Computed values

| Compound | Symmetry | Case | Theory | Remark | Cell volume per atom [Å³/atom] | observed |
|---|---|---|---|---|---|---|
| AlN | R3m, rhombohedral | - | GGA-PBEsol | - | 10.5 | AlN (P63mc): volume 10.43 Å³/atom (diffraction) |
| MgNiIr | Imma | - | r²SCAN+rVV10 | - | 14.3 | - |
| Nb₅TaIr₂ | P4̄m2, tetragonal | - | TM | - | 16.9 | - |
| SrMg9Zn2 | I41/amd | - | r²SCAN | - | 23.0 | - |
| Hf₄ScGaN₂ | P6̄m2, hexagonal | +2% uniaxial deformation along [11̄00] | r²SCAN | - | 16.6 | - |
| Sr₂Ge₂Se₅ | P2₁/c, monoclinic | - | r²SCAN+rVV10 | - | 26.5 | - |
| V₂Ag₃Au₅ | Amm2, orthorhombic | - | SevenNet-0 (machine-learned potential) | doubtful: it relaxed to a cell whose proportions differ from the given one's by over 8% | 17.1 | - |
| Hf₅Sn₃ | P6₃/mcm, hexagonal | - | PET-OMATPES (a learned potential that was trained on r²SCAN), at its own relaxed structure and not DFT's | - | 21.8 | volume 22.19 Å³/atom (diffraction) |